First-principles data

Experimentally, KNbO3 (Amm2) has an electronic permittivity of 4.69. r2SCAN gives tetragonal perovskite potassium niobate an ε∞ (r2SCAN) of 5.04.

As measured, Rb2PtF6 (P-3m1) has a refractive index of 1.508 (single crystal, least principal value). r2SCAN, of the electrons alone, at long wavelengths predicts that trigonal rubidium hexafluoroplatinate(IV) (Rb2PtF6) (P-3m1) has a refractive index n of 1.539 and a double refraction of 0.036.

r2SCAN+rVV10 gives rhombohedral Sr2PBr (R-3m) a volume of 31.3 Å^3/atom.

r2SCAN+rVV10 predicts that orthorhombic TaTiO4I (Pmm2) has a density of 6.15 g/cm³, a formation energy ΔEcp relative to the most competing phases of 151 meV per atom and an atomization energy per atom of 6.38 eV per atom.

linear response in PBEsol gives antiperovskite InLa3N an EPC constant λ of 0.37.

Measurements on unstrained CdTe (F-43m) find a volume of 34.01 Å³/atom (diffraction). LAK gives zinc-blende CdTe (F-43m) (+2% biaxial strain in the (001) plane) a volume of 38.0 Å^3/atom.

r2SCAN+rVV10 predicts that InBr3 (R-3c) has a magnetization M of 0.00 μB per atom.

Experimentally, ZnGa2Se4 (defect chalcopyrite (uncertain)) has a density of 5.21 g/cm³. Experimentally, ZnGa2Se4 (defective stannite, I-42m) has a band gap of 2.44 eV (single crystal, 0 K, temperature-dependent optical absorption). HSE06+D3 predicts that cubic zinc gallium selenide (ZnGa2Se4) (Fd-3m) has a calculated lowest direct bandgap of 1.68 eV and a density of 5.87 g/cm³.

PET-OMAD-S (machine-learned potential) gives orthorhombic Ti3TaSi4 (Pmmm) a lowest optical-branch frequency at the BZ center (negative for an imaginary mode) of -41.10 1/cm.

r2SCAN predicts that monoclinic calcium tantalum oxynitride (CaTaO2N) (Cc) has a volume of 12.5 Å^3/atom.

PET-OMAD-S (machine-learned potential) gives Nb4CN3 (P4/mmm) (remark: without LO-TO splitting) a top zone-centre optical mode of 643 1/cm.

When HgTe (F-43m) is measured, the volume is 33.50 Å³/atom (diffraction). PET-OMAD-S (machine-learned potential) predicts that coloradoite (mercury telluride) has a volume of 34.7 Å^3/atom.

a learned potential, on a structure that the potential relaxed and DFT didn't gives monoclinic Al9Cs2Te4Br21 (Cm) a mean atomic volume of the structure optimised with a machine-learned potential and not with DFT of 36.29 Å^3/atom, a MLIP formation energy (MLIP-relaxed structure, no DFT relaxation) of -1.252 eV per atom and a MLIP energy above competing phases (MLIP-relaxed structure, no DFT relaxation) of 50 meV per atom.

r2SCAN predicts that cubic AlAg2Ni (F-43m) has a volume of 14.7 Å^3/atom.

r2SCAN+rVV10 with independent particles and HSE06's gap, at long wavelengths predicts that SbTeI (Pnma) has a Δn(ω→0) in the IPA of 0.442 and an independent-particle refractive index in the long-wavelength limit of 3.47.

As measured, C (Fd-3m) has a bulk modulus of 442 GPa (diamond, isothermal). rev-vdW-DF2 gives C (Fd-3m) a B0 of 434 GPa.

r2SCAN+U+rVV10 predicts that MnI2 (Pbcn) has a maximum altermagnetic spin splitting of 0.28 eV, an average AM spin splitting of 0.043 eV and an energy by which the lowest altermagnetic ordering is favored over its best non-AM competitor of 6.3 meV per magnetic atom.

PBE gives monoclinic GaRu2P(1 0 0) (P21) (9.4 Å thin film) an E_vac − EF of 4.59 eV.

isotropic Eliashberg theory in PBEsol gives cubic InHgLi2 (Fm-3m) a superconducting transition temperature from isotropic Eliashberg theory of 1.5 K.

r2SCAN predicts that orthorhombic Sc2MgF8 (Amm2) has a calculated electronic band gap of 5.22 eV.

r2SCAN predicts that hexagonal TaSnPb2Se2 (P-6m2) has a density of 9.17 g/cm³, a formation energy ΔEcp relative to the most competing phases of 77 meV per atom, an atomization energy per atom of 4.09 eV per atom and an electronic DOS g(EF) of 0.52 per eV per atom.

r2SCAN gives monoclinic NH4Se2Br3 (C2) a magnetization M of 0.00 μB per atom.

r2SCAN+rVV10 gives rhombohedral AlSeCl7 (R3m) a formation energy per atom of -1.10 eV per atom.

r2SCAN predicts that hexagonal ordered EuBeAs0.5P0.5 (P-6m2) (remark: metallic, and in good metals electrons carry most of the heat) has a Debye sound velocity of 3.44 km s⁻¹, a max. P-wave velocity VP over all directions of 5.33 km s⁻¹, a minimum sound velocity over all directions of 2.81 km s⁻¹, a Zac (polycrystalline) of 31.6 MRayl and a minimum lattice thermal conductivity at 300 K (Cahill model) of 0.81 W/m·K.

HSE06 predicts that monoclinic P2S2F3 (Cm) has a calculated lowest direct bandgap of 4.14 eV.

PBE gives cubic GaSc3 (Pm-3m) a magnetization M of 0.32 μB per atom.

r2SCAN gives tetragonal BiNi2U2 (P4/mbm) a volume of 20.6 Å^3/atom.

r2SCAN+rVV10 predicts that monoclinic In2HSe3I (Cm) has a volume of 29.1 Å^3/atom.

PBE gives Al2AsSb (P-4m2) (+1% biaxial strain in the (001) plane) (remark: without LO-TO splitting) a top zone-centre optical mode of 347 1/cm.

PBEsol gives tetragonal ordered Hf0.25Ti0.75C (P4/mmm) a formation energy per atom of -0.90 eV per atom.

PBE gives hexagonal lanthanum bromide (LaBr3) (P63/m) (same cell size and shape as LaCl3) a single-crystal elastic constant C33 of 90.17 GPa, a single-crystal elastic constant C44 of 38.18 GPa, a Voigt-Reuss-Hill Poisson ratio ν_VRH of 0.334, a polycrystalline P-wave velocity of 3.879 km s⁻¹, a transverse elastic wave velocity in the polycrystal of 1.935 km s⁻¹ and a θD from the mean sound velocity of 214.3 K.

Boltzmann equation in r2SCAN+rVV10 predicts that rhombohedral CdK4P2 (R-3m) (temperature: 300) has an average κ_lat (r2SCAN+vdW, 300 K) of 1.51 W/m·K.